{"formula": "Ag2MgSiS4", "sg": "I-4", "case": "Al_Si, under the most favorable growth conditions for the defect", "xc": "r2SCAN with HSE06 band edges", "formation energy with Fermi level in mid gap [eV]": 0.19}
{"formula": "SrGa2B2O7", "sg": "Cmcm", "xc": "r2SCAN meta-GGA", "remark": "without LO-TO splitting", "top optical phonon [cm⁻¹]": 1398}
{"formula": "rutile tin dioxide", "sg": "P42/mnm", "case": "temperature: 300", "xc": "DFT (PBEsol)", "lattice thermal conductivity along c at 300 K by the Boltzmann equation in PBEsol [W/(m K)]": 49.94, "observed": "thermal conductivity 98 W/(m K) (along c, 300 K)"}
{"formula": "NaWF6", "sg": "C2/m", "xc": "r2SCAN+U", "mean electron mass [electron masses]": 24.00}
{"formula": "ZnGa2Se4 (zinc gallium selenide)", "sg": "P-42m", "case": "holes", "xc": "r2SCAN+SOC", "Seebeck coefficient at 600 K (doping 1e+18 per cm³) [μV/K]": 680, "Seebeck coefficient at 600 K (doping 1e+19 per cm³) [μV/K]": 483, "Seebeck coefficient at 600 K (doping 1e+20 per cm³) [μV/K]": 292, "Seebeck coefficient at 600 K (doping 1e+21 per cm³) [μV/K]": 134}
{"formula": "amorphous silicon boron oxide (B/(Si+B) = 0.19)", "xc": "r2SCAN+rVV10", "remark": "a learned potential made the glass; the cells have voids", "longitudinal speed of sound [km/s]": 5.49, "transverse speed of sound [km/s]": 3.29}
{"formula": "K2SrCd2S4", "sg": "C2/m", "xc": "r2SCAN+rVV10", "energy of formation [eV per atom]": -1.37}
{"formula": "ScSiTe3", "sg": "P-31m", "case": "F_Te", "xc": "r2SCAN+rVV10 with HSE06 band edges", "transition level above valence band (+1/-1) [eV]": 0.96, "transition level below conduction band (+1/-1) [eV]": 0.28}
{"formula": "double perovskite Sr2FeIrO6", "sg": "P21/c", "xc": "r2SCAN+U", "energy of formation [eV per atom]": -2.16}
{"formula": "ErPO4", "sg": "I41/amd", "case": "Zr on Er's site", "xc": "r2SCAN with HSE06 band edges", "emission width at 300 K (hole capture at charge 0) [eV]": 0.71}
{"formula": "Ta12MoO33", "sg": "C2", "xc": "r2SCAN meta-GGA", "remark": "signs depend on the cell's orientation", "piezoelectric strain coefficient (d34) [pC/N]": 0.3, "piezoelectric strain coefficient (d36) [pC/N]": -0.6}
{"formula": "In4NSbPAs", "sg": "Cm", "case": "+0.75% strain applied along the [010] axis", "xc": "DFT (PBEsol)", "lowest optical phonon at the zone centre (negative if imaginary) [cm⁻¹]": 37.02}
{"formula": "hematophanite (Pb4Fe3O8Cl)", "xc": "HSE06 hybrid DFT", "calculated least direct gap [eV]": 3.06, "calculated band gap with spin-orbit coupling [eV]": 2.58}
{"formula": "amorphous Ti57Cu33B10", "xc": "r2SCAN meta-GGA", "remark": "a learned potential made the glass", "density [g/cm³]": 5.790, "mean coordination": 12.073, "mean bond length [Å]": 2.708, "formation energy [eV/atom]": -0.067}
{"formula": "Mg(OH)F (magnesium hydroxyfluoride)", "sg": "Pnma", "xc": "GW (G0W0@r2SCAN)", "calculated least direct gap [eV]": 9.24, "quasiparticle weight at valence top": 0.82, "quasiparticle weight at conduction bottom": 0.89}
{"formula": "Co21Ga2B6", "sg": "Fm-3m", "xc": "r2SCAN meta-GGA", "bulk modulus [GPa]": 238}
{"formula": "Co3Pd5", "sg": "P4/mmm", "xc": "DFT-LDA", "lowest optical phonon at the zone centre (negative if imaginary) [cm⁻¹]": 69.29}
{"formula": "Re2Os", "sg": "R3m", "xc": "r2SCAN, with independent particles", "film's extinction coefficient k at 365 nm": 3.72, "film's refractive index n at 365 nm": 3.71}
{"formula": "BaReN3", "sg": "C2/c", "xc": "r2SCAN+SOC", "valence spin splitting [meV]": 0.00, "valence spin splitting coefficient α [eV Å]": 0.00, "conduction spin splitting [meV]": 0.00, "conduction spin splitting coefficient α [eV Å]": 0.00}
{"formula": "Tl2NdSmS4", "sg": "P2/m", "xc": "r2SCAN+rVV10", "volume [Å³ per atom]": 27.2}
{"formula": "YAuGa", "sg": "P-6m2", "xc": "r2SCAN meta-GGA", "states at Fermi level with spin-orbit coupling [per eV per atom]": 0.30}
{"formula": "Y5Ag", "sg": "C2/m", "xc": "r2SCAN meta-GGA", "mean Bader basin volume (Y) [Å³]": 28.3, "mean Bader basin volume (Ag) [Å³]": 35.7}
{"formula": "YNbSn", "sg": "P4/nmm", "xc": "rev-vdW-DF2", "volume [Å³ per atom]": 23.7}
{"formula": "Rb2InBiBr6", "sg": "Fm-3m", "xc": "r2SCAN meta-GGA", "hole mass (harmonic mean over directions) [m_e]": 0.071, "median energy of the optical transitions [eV]": 2.760}
{"formula": "Sr2CaTe3", "sg": "P-3m1", "xc": "r2SCAN+rVV10", "nearest neighbours (Ca–Te) [Å]": 3.21, "nearest neighbours (Sr–Te) [Å]": 3.31}
{"formula": "HfTi5Cr6Ge6", "sg": "P21/m", "xc": "r2SCAN meta-GGA", "density [g/cm³]": 6.95, "energy above competing phases [meV/atom]": 18, "cohesive energy [eV/atom]": 4.56, "states at Fermi level [per eV per atom]": 0.50}
{"formula": "Ag2W2O7 (silver ditungstate)", "sg": "P-1", "case": "V_W, Wyckoff position 2i (0.23, 0.25, 0.72)", "xc": "r2SCAN with HSE06 band edges", "unpaired electrons (charge -6)": 0.00}
{"formula": "BaZnTe2O7", "sg": "Ama2", "case": "V_Ba", "xc": "r2SCAN with HSE06 band edges", "remark": "further charges may be stable", "transition level above valence band (0/-2) [eV]": 0.47, "transition level below conduction band (0/-2) [eV]": 3.11}
{"formula": "C10H12N2", "sg": "P21/c", "case": "pressure: 2 GPa", "xc": "r2SCAN+rVV10", "hole mass (harmonic mean over directions) [m_e]": 1.441}
{"formula": "LaAlO3(11−20) (rhombohedral perovskite structure) covered by Mo(110)", "xc": "r2SCAN+rVV10 with HSE06 band edges", "electron barrier [eV]": 1.39}
{"formula": "RbPrSe2", "sg": "R-3m", "xc": "r2SCAN+rVV10", "mean phonon frequency (Rb) [cm-1]": 80, "mean phonon frequency (Pr) [cm-1]": 106, "mean phonon frequency (Se) [cm-1]": 125}
{"formula": "Zr2Fe5AlB2", "sg": "Pbam", "xc": "r2SCAN meta-GGA", "net moment [μB per atom]": 0.00}